First-principles data

Q: What does HSE06 give for VReO6 [C2]?
A: The computed electronic band gap is 2.99 eV.

Experiment gives InAgO2 (R-3m) at ambient pressure a volume of 14.63 Å³/atom (diffraction).
Task: estimate the PBEsol result for delafossite InAgO2 [R-3m] (P = 4 GPa).
Answer: cell volume per atom 14.1 Å³/atom

Q: What does PBE0 give for tetragonal PbSc2ZrO6 (lead scandium zirconium oxide) [P4/mmm]?
A: The computed min. direct gap is 2.706 eV.

Q: What does r2SCAN give for Fe2WN3 [P-6m2]?
A: The magnetization M is 0.00 μB/atom.

Q: What does r2SCAN give for tetragonal Li2AgGe2 (lithium silver germanide) [I41/amd]?
A: The magnetization M is 0.00 μB/atom.

Q: What does r2SCAN+rVV10 give for NaCu2S2 [P-3m1]?
A: The transparency bandwidth above the lowest plasmon energy is 0.18 eV, the spectral width of the hyperbolic region is 0.55 eV, the C*_ab is 2, the a* is 2, the yellowness (b*) is 0.00 and the lowest principal plasma energy is 1.57 eV.

Task: estimate the r2SCAN result for AuRhF6 [R-3].
Answer: magnetization M 0.25 μB/atom

Task: estimate the r2SCAN+U result for orthorhombic CoMgBO4 [Imma].
Answer: calculated density 4.79 g/cm^3

Task: estimate the r2SCAN, Reuss's bound at 300 K result for hexagonal PrNi5 intermetallic [P6/mmm].
Answer: bulk modulus in the Reuss approximation at T = 300 K from the r2SCAN meta-GGA 144.4 GPa

Task: estimate the DD-r2SCANH with spin-orbit coupling result for orthorhombic SrHfS3 (strontium hafnium sulfide) [Pnma].
Answer: computed electronic band gap 1.78 eV

Task: estimate the PBE result for cubic CrCu2 intermetallic [Fd-3m].
Answer: calculated density 7.47 g/cm^3, ΔE vs. competing phases 242 meV per atom, energy of cohesion 3.48 eV per atom and total density of states (TDOS) at E_F 0.66 per eV per atom

Q: What does VASP (PBEsol with hybrid band edges) give for BP, doped with 10^19.8 cm⁻³ Be, grown at 1100 °C with anion share 0.45 (remark: in holes, at the solubility limit)?
A: The log10 of the doping limit per cubic centimeter is 18.71.